La3Zn4In2 [C2/m] by DFT (r2SCAN) => closest Zn–Zn contact distance 2.62 angstrom, nearest-neighbour Zn–In distance 2.77 angstrom, nearest-neighbour La–Zn distance 3.17 angstrom
Fd-3m Pd<sub>13</sub>Te<sub>3</sub>(111) on top of P6/mmm ThIr<sub>5</sub>(0001) by r²SCAN+rVV10 => work per unit area to separate the interface into two free surfaces 3.91 J/m^2, shortest film–substrate distance 2.63 angstrom, interfacial contact potential -0.809 eV
MgRuGa, (110) film, about 14 Å thick, with In for the outermost Ga by DFT (PBEsol) => average nearest-neighbour interatomic distance 2.578 angstrom, thickness between the outermost atoms 11.92 angstrom, d<sub>NN</sub> between a substituted site and the rest of the film 2.709 angstrom
Al<sub>2</sub>InP<sub>2</sub>As [I-4m2, tetragonal], -3.6% strain along the [110] axis, no transverse cell relaxation by MVS => theoretical E<sub>g</sub>^dir 2.359 eV
Al<sub>3</sub>Co<sub>3</sub>Nb<sub>2</sub> [P4mm, tetragonal] by hybrid DFT (HSE06) => N(E) within ~0.2 eV of E<sub>F</sub> 0.302 states/eV per atom
Cd<sub>2</sub>CaK<sub>3</sub>F<sub>9</sub> [P-3m1, trigonal] by DFT (r2SCAN) => zz component of the Ca electric-field-gradient tensor in its principal axis system -0.65 ×10²¹ V/m², Ca quadrupolar asymmetry parameter η<sub>Q</sub> 0.00, magnitude of e²qQ/h at the Ca site 0.646 MHz, highest ν<sub>NQR</sub>(Ca) 0.138 MHz, zz component of the Cd electric-field-gradient tensor in its principal axis system 0.58 ×10²¹ V/m², Cd quadrupolar asymmetry parameter η<sub>Q</sub> 0.00
IrGaMgO<sub>5</sub> [P-1, triclinic] by DFT (r2SCAN) => site magnetic moment (max.) 0.43 μB, net magnetization 0.00 T, magnitude of the spin polarization at the Fermi level 31 %
VSe2 [C2/m] by r²SCAN+rVV10 => logarithmic volume derivative of the magnetic moment 0.76, B 29.9 GPa; vs experimental value: VSe2 (1T trigonal, P-3m1): bulk modulus 46.5 GPa (300 K, high-pressure powder x-ray diffraction)
BiRaKTeO<sub>6</sub> [P4/nmm, tetragonal] by DFT (r2SCAN) => zz component of the K electric-field-gradient tensor in its principal axis system 0.107 ×10²¹ V/m², K quadrupolar asymmetry parameter η<sub>Q</sub> 0.00, magnitude of e²qQ/h at the K site 0.156 MHz, highest ν<sub>NQR</sub>(K) 0.078 MHz, zz component of the Ra electric-field-gradient tensor in its principal axis system -2.37 ×10²¹ V/m², Ra quadrupolar asymmetry parameter η<sub>Q</sub> 0.00
NaCu<sub>2</sub>Se<sub>2</sub>O<sub>10</sub>H<sub>2</sub> [C2/m, monoclinic] by r²SCAN shifted to the HSE06 gap => n(589 nm) at 22° from c 1.93, n(589 nm) at 52° from the a axis 2.23, principal refractive index at 589 nm (9° from b) 2.81
Mn<sub>3</sub>Ag<sub>2</sub>S<sub>6</sub> [C2/m, monoclinic] by DFT (r2SCAN) => net magnetic moment μ 1.00 Bohr magnetons per atom
SnScAg<sub>2</sub> [P4/mmm, tetragonal] by DFT (r2SCAN) => E<sub>form</sub> -0.29 eV per atom
LiBiCu2O4 [P4/nmm] by DFT (r2SCAN) => electron mass m* in the basal (ab) plane 2.1 m0, electron effective mass m<sub>e</sub>* along the c direction 2.2 m0
Al<sub>6</sub>Au<sub>2</sub>Ca<sub>2</sub>Si<sub>3</sub> [I4mm, tetragonal] by DFT (r2SCAN) => DOS at E<sub>F</sub> 0.29 per eV per atom
ordered Mg<sub>0.5</sub>Cd<sub>0.5</sub>S [P3m1, trigonal], -2% strain applied along the [1-100] axis by RS-DDH => theoretical E<sub>g</sub>^dir 3.304 eV
Zn<sub>2</sub>MoTi<sub>3</sub> [P4/mmm, tetragonal] by DFT (r2SCAN) => product of resistivity and electron mean free path along the least favourable axis 25.4 ×10⁻¹⁶ Ω m²